orthorhombic ordered HgSe<sub>0.75</sub>S<sub>0.25</sub> [Amm2], [010] axis strained uniaxially by -4.5% by MS2 → volume 29.5 Å³/atom
rhombohedral Ni<sub>4</sub>Al<sub>3</sub>Si [R3] by r2SCAN → volume 11.7 Å³/atom
tetragonal Pt<sub>5</sub>Ge<sub>2</sub> [P4/mmm] by r2SCAN → volume 15.8 Å³/atom
TlSe-type TlInTe<sub>2</sub> by r2SCANh → volume 34.0 Å³/atom; vs experiment: volume 32.38 Å³/atom (diffraction)
tetragonal Ni<sub>15</sub>GaSi<sub>4</sub> [P4/mmm] by r2SCAN → volume 10.5 Å³/atom
triclinic Tl<sub>4</sub>Ta<sub>2</sub>S<sub>11</sub> [P-1] by RPBE (remark: it relaxed far from the starting structure) → volume 34.9 Å³/atom; vs experiment: volume 25.74 Å³/atom (diffraction)
alpha-GeS by optB86b-vdW → volume 21.1 Å³/atom; vs experiment: volume 20.54 Å³/atom (diffraction)
trigonal Cu<sub>3</sub>Ir<sub>4</sub>Pb<sub>2</sub> [P-3m1] by MS-PBEl → volume 15.3 Å³/atom